Experimental results

Q: What unit-cell volume has been measured for YbSn (P4/mmm, Z = 1, diffraction)?
A: 54.12 Å³.

Task: give the experimental result for LiNdGe2 (Pnma, 16 atoms per cell, 200 K, diffraction).
Answer: unit-cell volume 325.7 Å³

Task: give the experimental result for Pt7Mg (cubic, Fm-3m, Z = 4).
Answer: unit-cell volume 478.9 Å³

Task: give the experimental result for CaP2H12C6O14 (P-1, Z = 1, diffraction).
Answer: unit-cell volume 361.7 Å³

Q: What unit-cell volume has been measured for TbGa2 (P6/mmm, 3 atoms per cell, diffraction)?
A: 62.83 Å³.

Q: What unit-cell volume has been measured for NiO (NaCl type, Fm-3m, 8 atoms per cell, defective or distorted structure)?
A: 72.43 Å³.

Q: What unit-cell volume has been measured for Fe2TeO6 (P42/mnm, 18 atoms per cell, diffraction)?
A: 192.4 Å³.

Q: What unit-cell volume has been measured for YCo4B (P6/mmm, 12 atoms per cell)?
A: 150 Å³.

Task: give the experimental result for Mg(BeN)2 (P-3m1, 5 atoms per cell, diffraction).
Answer: unit-cell volume 38.48 Å³

Task: give the experimental result for TiO2 (Pbcn, Z = 4, powder).
Answer: unit-cell volume 122.3 Å³

Q: What unit-cell volume has been measured for CuCu3V4O12 (Im-3, 40 atoms per cell, polycrystal)?
A: 380.8 Å³.

Q: What unit-cell volume has been measured for La5Ge4 (Pnma, Z = 4, diffraction)?
A: 1024 Å³.

Task: give the experimental result for Al3La (hexagonal, P63/mmc, Z = 2, precipitate in Ti alloy).
Answer: unit-cell volume 177.7 Å³

Q: What unit-cell volume has been measured for ZrB12 (Fm-3m, Z = 4)?
A: 403.3 Å³.

Task: give the experimental result for InCl (cubic, P213, Z = 32).
Answer: unit-cell volume 1892 Å³

Q: What unit-cell volume has been measured for Li6WN4 (fluorite-derived, P42/nmc, Z = 2)?
A: 219.8 Å³.